r2SCAN+rVV10 gives W<sub>3</sub>Te<sub>2</sub>S<sub>4</sub> (P3m1) a V/N of 21 Å³/atom.

DFT-PBEsol predicts that MgCaPH (R-3m) (+2% biaxial strain in the (11-20) plane) has a V/N of 19 Å³/atom.

DFT-PBEsol predicts that ZnRh<sub>4</sub>Sc<sub>3</sub> (R-3m) has a V/N of 15 Å³/atom.

SCAN predicts that Pb3SnS4 (R-3m) (at 8 GPa) has a V/N of 23 Å³/atom.

DFT (r2SCAN) gives ZrAg<sub>2</sub>Sr<sub>2</sub>S<sub>5</sub> (C2/m) a V/N of 23 Å³/atom.

DFT (r2SCAN) predicts that Y2Ni3Ge4 (Cmce) has a V/N of 16 Å³/atom.

DFT (r2SCAN) gives PtNiCoTi (Pmmm) a V/N of 13 Å³/atom.

DFT (r2SCAN) gives Fe<sub>32</sub>AsSe<sub>8</sub>S<sub>23</sub> (Cmm2) a V/N of 20 Å³/atom.

Experiment gives AlMnCu2 (Fm-3m) a volume of 13.17 Å³/atom (diffraction). DFT (r2SCAN) predicts that L21 AlMnCu<sub>2</sub> has a V/N of 13 Å³/atom.

vdW-DF2 predicts that Al<sub>2</sub>In<sub>4</sub>P<sub>3</sub>Sb<sub>2</sub>As (R3) (-1.5% biaxial strain in the (10-10) plane) has a V/N of 29 Å³/atom.

DFT (r2SCAN) gives Sr2Y3ScO8 (Pmn21) a V/N of 14 Å³/atom.

PET-MAD-S 1.6 (machine-learned potential) predicts that Cd7ZnS8 (P3m1) has a V/N of 25 Å³/atom.